Simulation summary

β-sodium disulphide by r2SCAN with spin–orbit coupling => intrinsic σ/τ along the a axis at 900 K 0.00034 ×10¹⁸ per Ω m s, undoped electrical conductivity over relaxation time along the c axis at 900 K 0.00080 ×10¹⁸ per Ω m s
C₁₉H₁₇ClO in P2₁, #4 by r2SCAN+rVV10 => electron mass parallel to the b-axis 14 m0, conduction-band effective mass at 13° from the c axis 25 m0, CB effective mass me* at 13° from the a* direction 43 m0
boron trisulfide in Cmc2₁, #36 by r2SCAN meta-GGA => cell volume per atom 14.4 Å3/atom; vs lab value: B2S3 (P21/c): volume 20.04 Å³/atom (diffraction)
GeSi₁₀C in P3m1, #156, biaxially strained by -3% in the (0001) plane, cell otherwise fixed by r2SCAN meta-GGA => lowest optical phonon frequency at Γ (imaginary shown as negative) 68.41 cm^-1
V3P2 in P4/m by r2SCAN meta-GGA => g(EF) 0.43 per eV per atom
BaAlGeF in P4/nmm, #129 by HSE06 hybrid DFT => cell volume per atom 22.2 Å3/atom
SrGaAlTe₄ in P4/nbm, #125 by r2SCAN meta-GGA => electron effective mass m* 0.27 m0
Cr2B9P13 in P3m1, (11-20) surface, no spin by r2SCAN meta-GGA => surface energy per unit area 2.04 J/m2
Sr₃P₆O₆N₈ in P-3, #147 by r2SCAN meta-GGA => dominant Raman mode frequency 644 cm^-1, area fraction of the most intense Raman line in per cent 33, Raman efficiency (strongest line) 86 ×10⁻⁹ per cm per sr, total Raman scattering efficiency S 260 ×10⁻⁹ per cm per sr, mean ε∞ 3.48
Ho₂Zn₁₇ in R-3m, #166, Ho 3d, reference: holmium, in space group 194 by r2SCAN meta-GGA => core-electron binding energy shift (ΔCEBE) 0.57 eV, core-level binding energy shift due to initial-state effects 0.29 eV, screening contribution to ΔEB 0.29 eV
Te₂S₅ in C2, #5 by r2SCAN+rVV10 => cell volume per atom 29.3 Å3/atom
Ca₃MgAu₄ in P4/mmm, #123 by r2SCAN meta-GGA => B0 62 GPa
Rb₂Ni₃F₈ in C2/m, #12 by r2SCAN+U => ⟨q_Bader⟩(Rb) 0.92 e, ⟨q_Bader⟩(Ni) 1.48 e, ⟨q_Bader⟩(F) -0.78 e
Ca2Ag4Ga3Sn in P-4m2 by r2SCAN meta-GGA => shortest Ag–Ga bond length 2.51 angstrom, shortest Ag–Sn bond length 2.75 angstrom, shortest Ca–Ag bond length 3.35 angstrom
ZnMnSiO₅ in P-1, #2 by r2SCAN+U => energy separation to the next valence band of the same spin 0.03 eV
Al₂BN₂P in P3m1, #156 by r2SCAN meta-GGA => lattice parameter a 3.160 angstrom, unit-cell edge length c 15.59 angstrom, mass per unit volume 3.048 g/cm³, mean distance to the closest neighbouring atom 1.838 angstrom